{"compound": "Fr2HgCl4", "space_group": "I4/mmm", "method": "r2SCAN+rVV10", "G-modulus [GPa]": 5.1, "Young modulus [GPa]": 14.2, "ν": 0.39, "volumetric mass density [g/cc]": 5.34, "bulk modulus B [GPa]": 20.2, "universal anisotropy": 5.4}
{"compound": "Li2AuSn", "space_group": "F-43m", "method": "DFT-PBEsol", "volume per atom [Å3/atom]": 16.7, "measured": "volume 16.68 Å³/atom (diffraction)"}
{"compound": "tetragonal Ga₂Pd₄MgY", "space_group": "P4/mmm", "method": "DFT-r2SCAN", "L* (CIELAB colour)": 74, "CIELAB red-green coordinate a*": -2, "yellowness (b*)": 8, "C*": 8}
{"compound": "Cu2O", "space_group": "Pn-3m", "system": "Mn on Cu's site", "method": "r2SCAN with HSE06 band edges", "remark": "further charges may be stable", "zero-phonon line for hole capture in charge state 0 [eV]": 1.44, "lattice relaxation energy for hole capture by the 0 charge state [eV]": 0.09, "emission maximum assuming radiative hole capture by a center of charge 0 [eV]": 1.34, "full width at half maximum of the emission band at room temperature for hole capture at charge 0 [eV]": 0.16}
{"compound": "tetragonal MoTa₂", "space_group": "P4/nmm", "method": "SevenNet-l3i5 (machine-learned potential)", "remark": "without LO-TO splitting", "highest phonon wavenumber at q = 0 (without LO–TO splitting) [cm^-1]": 206}
{"compound": "Ni2TiIn", "space_group": "Fm-3m", "system": "(110) surface", "method": "RPBE", "DFT (RPBE) adsorption energy for N* [eV]": -1.31, "DFT (RPBE) adsorption energy for O* [eV]": -1.37, "difference in energy of adsorption (N minus O) at the GGA-RPBE level [eV]": 0.06}
{"compound": "orthorhombic SrTlPS₄", "space_group": "Pnma", "method": "r2SCAN+rVV10", "max. phonon frequency [cm^-1]": 590, "ωLO,max at Γ [cm^-1]": 590, "DOS-weighted average phonon frequency ωav [cm^-1]": 210, "Debye temperature from the mean phonon frequency [K]": 403, "max. phononic bandgap width [cm^-1]": 114, "zero-point energy [meV atom⁻¹]": 39.0}
{"compound": "orthorhombic Cu₁₂Sb₃AsS₁₆ (010)", "space_group": "Amm2", "system": "outermost layer a half-occupied layer of Cu₈S₈, subsurface Cu₄Sb₃AsS₈", "method": "DFT-r2SCAN", "directionally averaged tensile surface stress [N/m]": 0.7}
{"compound": "orthorhombic GaInZnZr", "space_group": "Pmmm", "method": "DFT-r2SCAN", "volume per atom [Å3/atom]": 18.3}
{"compound": "monoclinic Sr₂MnP₃O₁₁", "space_group": "P2₁/c", "method": "r2SCAN+U", "volumetric mass density [g/cc]": 3.85, "ΔE vs. competing phases [meV atom⁻¹]": -7}
{"compound": "cubic RhPTe", "space_group": "P2₁3", "method": "DFT-r2SCAN", "closest Rh–P contact distance [Å]": 2.43, "closest P–Te contact distance [Å]": 2.51}
{"compound": "MgMnV(PO4)2F2", "space_group": "P1", "method": "r2SCAN+U", "average electron effective mass [m0]": 5.10}
{"compound": "rhombohedral Pd₃Ag₃Te₈", "space_group": "R3̄m", "method": "r2SCAN+rVV10", "L* (CIELAB colour)": 77, "CIELAB red-green coordinate a*": -1, "yellowness (b*)": 0.00, "C*": 1}
{"compound": "Cs2Cu(SO4)2·6H2O", "space_group": "P21/c", "method": "DFT-r2SCAN", "closest H–O contact distance [Å]": 0.98, "closest S–O contact distance [Å]": 1.47, "closest Cu–O contact distance [Å]": 1.96, "closest Cs–O contact distance [Å]": 3.09}
{"compound": "monoclinic GdICl₂", "space_group": "C2/m", "method": "r2SCAN+rVV10", "electron DOS mass mde [m0]": 48, "conduction band effective density of states Nc at room temperature [per cm³]": 8.4e+21, "energy distance to the next-lowest conduction band with the same spin orientation [eV]": 0.02, "effective hole mass [m0]": 4.9, "in-plane mh* [m0]": 8.0, "hole DOS effective mass [m0]": 8.6}
{"compound": "Ca2PO3N", "space_group": "Pnma", "method": "DFT-HSE06", "ε∞": 3.26, "refractive index": 1.81, "birefringence": 0.041, "sub-bandgap reflectance": 0.082, "electronic contribution to the polarizability [Å³ per formula unit]": 8.85}